Computed values

Task: estimate the LDA result for rhombohedral AlB3As4 (space group R3m) (at 16 GPa).
Answer: DOS near E_F (about ±0.2 eV) 0.143 states/eV per atom

Task: estimate the HSE06 result for rock-salt AlP (space group Fm-3m).
Answer: DOS near E_F (about ±0.2 eV) 0.246 states/eV per atom and average electron speed at the Fermi level 7.241 10⁵ m/s

Task: estimate the LDA result for tetragonal Co2NiAl5 intermetallic (space group I4mm) (+1.2% uniaxial strain along [100]).
Answer: DOS near E_F (about ±0.2 eV) 0.467 states/eV per atom

Q: What does r2SCAN give for Ta (space group Im-3m) (+1% uniaxial strain along [001])?
A: The DOS near E_F (about ±0.2 eV) is 1.280 states/eV per atom, the average electron speed at the Fermi level is 6.117 10⁵ m/s, the isotropically averaged Drude plasma energy is 8.829 eV, the Drude ħω_p (ab-plane component) is 8.883 eV, the ω_p ∥ c is 8.721 eV and the ρ_0λ averaged over transport directions is 4.349 10⁻¹⁶ Ω m².
Measurements on unstrained Ta (Im-3m) find a plasma energy of 7.2 eV (295 K, Drude fit).

Task: estimate the WC result for trigonal zirconium vanadium carbide (Zr2VC3) (space group P-3m1).
Answer: DOS near E_F (about ±0.2 eV) 0.407 states/eV per atom

Task: estimate the r2SCAN result for tetragonal VW2GeSi5 (space group I4mm).
Answer: DOS near E_F (about ±0.2 eV) 0.252 states/eV per atom

Q: What does r2SCAN give for γ′-Ni3Ga?
A: The DOS near E_F (about ±0.2 eV) is 0.576 states/eV per atom, the average electron speed at the Fermi level is 3.070 10⁵ m/s, the spin polarisation in the vicinity of the Fermi level is -61.19 % and the maximum spin magnetic moment on a single atom is 0.359 μ_B.

Task: estimate the HISS result for Ti2CoPd2Si4 (space group P-3m1) (+0.8% uniaxial strain along [11-20]).
Answer: DOS near E_F (about ±0.2 eV) 0.413 states/eV per atom, strain-induced change in total energy 0.317 meV/atom and tension-positive uniaxial stress 0.936 GPa

Task: estimate the PBEsol result for tetragonal RuCo8 intermetallic (space group I4/mmm).
Answer: DOS near E_F (about ±0.2 eV) 1.322 states/eV per atom, spin polarisation in the vicinity of the Fermi level -40.49 % and maximum spin magnetic moment on a single atom 1.706 μ_B

Q: What does r2SCAN give for La2Rh4NiPdB2 (space group I4/mmm) (+3% uniaxial strain along [001])?
A: The DOS near E_F (about ±0.2 eV) is 0.207 states/eV per atom, the strain-induced change in total energy is 8.604 meV/atom and the tension-positive uniaxial stress is 5.902 GPa.

Q: What does r2SCAN+SOC give for monoclinic Nb3Mo5 intermetallic (space group C2)?
A: The DOS near E_F (about ±0.2 eV) is 0.503 states/eV per atom.

Q: What does r2SCAN+SOC give for the (1 0 0) surface of monoclinic Nb2W6Mo3 intermetallic (space group C2/m) (14.2 Å film)?
A: The DOS near E_F (about ±0.2 eV) is 0.567 states/eV per atom.

Q: What does optPBE-vdW give for hexagonal silver boride (Ag2B) (space group P63/mmc)?
A: The DOS near E_F (about ±0.2 eV) is 0.371 states/eV per atom.

Task: estimate the optB86b-vdW result for tetragonal Sr2Fe2OS2Cl2 (space group I4/mmm).
Answer: DOS near E_F (about ±0.2 eV) 0.415 states/eV per atom, spin polarisation in the vicinity of the Fermi level -73.26 % and maximum spin magnetic moment on a single atom 3.462 μ_B

Task: estimate the rSCAN result for tetragonal VPt8 intermetallic (space group I4/mmm).
Answer: DOS near E_F (about ±0.2 eV) 1.001 states/eV per atom

Q: What does AM05+SOC give for Ru3Co4Sn2 (space group P-3m1) (remark: not the ground state)?
A: The DOS near E_F (about ±0.2 eV) is 1.328 states/eV per atom, the maximum spin magnetic moment on a single atom is 1.330 μ_B and the largest orbital moment magnitude on any atom is 0.074 μ_B.

Q: What does r2SCAN give for rhombohedral Sr2PtCo3 intermetallic (space group R-3m)?
A: The DOS near E_F (about ±0.2 eV) is 0.701 states/eV per atom, the spin polarisation in the vicinity of the Fermi level is -58.50 % and the maximum spin magnetic moment on a single atom is 1.782 μ_B.

Task: estimate the LDA result for a (11-20)-cut slab of RbTeF6 (about 8 Å thick (on the ordered crystal's own axes), with Br for the outermost F).
Answer: DOS near E_F (about ±0.2 eV) 0.175 states/eV per atom

Task: estimate the r2SCAN result for Y3AuCu2 (space group P4/mmm).
Answer: DOS near E_F (about ±0.2 eV) 0.546 states/eV per atom, isotropically averaged Drude plasma energy 5.001 eV, Drude ħω_p (ab-plane component) 5.184 eV, ω_p ∥ c 4.614 eV, ρ_0λ averaged over transport directions 12.35 10⁻¹⁶ Ω m² and ρλ figure of merit for basal-plane transport 11.30 10⁻¹⁶ Ω m²

Q: What does HISS give for VMnAl2 (space group P4/mmm) (+3% biaxial strain in the (001) plane, other dimensions held)?
A: The DOS near E_F (about ±0.2 eV) is 0.389 states/eV per atom, the spin polarisation in the vicinity of the Fermi level is -67.36 % and the maximum spin magnetic moment on a single atom is 3.646 μ_B.

Q: What does WC give for WMo2 (space group P-1) (at 15 GPa)?
A: The DOS near E_F (about ±0.2 eV) is 0.565 states/eV per atom.

Q: What does HSE06 give for monoclinic HfZrAg8 intermetallic (space group C2/m) (+2.4% uniaxial strain along [100])?
A: The DOS near E_F (about ±0.2 eV) is 0.378 states/eV per atom and the tension-positive uniaxial stress is 1.018 GPa.

Q: What does r2SCAN give for orthorhombic titanium vanadium palladium germanide (Ti2VPd3Ge3) (space group Amm2) (remark: not the ground state; doubtful)?
A: The DOS near E_F (about ±0.2 eV) is 0.667 states/eV per atom.

Q: What does v2-sregTM give for hexagonal TiCo7 intermetallic (space group P-6m2) (+1.5% biaxial strain in the (0001) plane, other dimensions held) (remark: doubtful)?
A: The DOS near E_F (about ±0.2 eV) is 1.040 states/eV per atom, the spin polarisation in the vicinity of the Fermi level is -64.04 % and the maximum spin magnetic moment on a single atom is 1.664 μ_B.

Task: estimate the r2SCAN result for a (11-20)-oriented hexagonal Cr4AuGeC2 surface (space group P-6m2) (7.2 Å film) (remark: doubtful).
Answer: DOS near E_F (about ±0.2 eV) 0.636 states/eV per atom, spin polarisation in the vicinity of the Fermi level 32.65 % and maximum spin magnetic moment on a single atom 3.023 μ_B

Task: estimate the PBEsol result for orthorhombic MoPt2 intermetallic (space group Immm) (-0.8% biaxial strain in the (100) plane).
Answer: DOS near E_F (about ±0.2 eV) 0.606 states/eV per atom, average electron speed at the Fermi level 5.352 10⁵ m/s, strain-induced change in total energy 3.494 meV/atom and half-trace of the in-plane stress tensor (compression negative) -4.806 GPa

Task: estimate the r2SCAN-L result for tetragonal cadmium palladium arsenide (CdPd5As) (space group P4/mmm).
Answer: DOS near E_F (about ±0.2 eV) 0.350 states/eV per atom

Q: What does HSE12s give for rhombohedral silver aluminum telluride (AgAlTe2) (space group R-3m) (on the lattice of InAlTe2)?
A: The DOS near E_F (about ±0.2 eV) is 0.206 states/eV per atom and the average electron speed at the Fermi level is 4.309 10⁵ m/s.

Q: What does AM05 give for hexagonal zirconium scandium nitride (Zr2ScN) (space group P63/mmc)?
A: The DOS near E_F (about ±0.2 eV) is 1.115 states/eV per atom.

Task: estimate the HSE06 result for orthorhombic PtSn4 intermetallic (space group Ccce) (+1.5% shear strain between [010] and [001]).
Answer: DOS near E_F (about ±0.2 eV) 0.237 states/eV per atom, strain-induced change in total energy 0.519 meV/atom and τ 0.432 GPa

Task: estimate the vdW-DF-cx result for Sc3Cu2Hg (space group P4/mmm).
Answer: DOS near E_F (about ±0.2 eV) 0.760 states/eV per atom

Q: What does r2SCAN give for orthorhombic Lu3SiN (space group Cmcm) (on the lattice of Y3SiN)?
A: The DOS near E_F (about ±0.2 eV) is 0.622 states/eV per atom.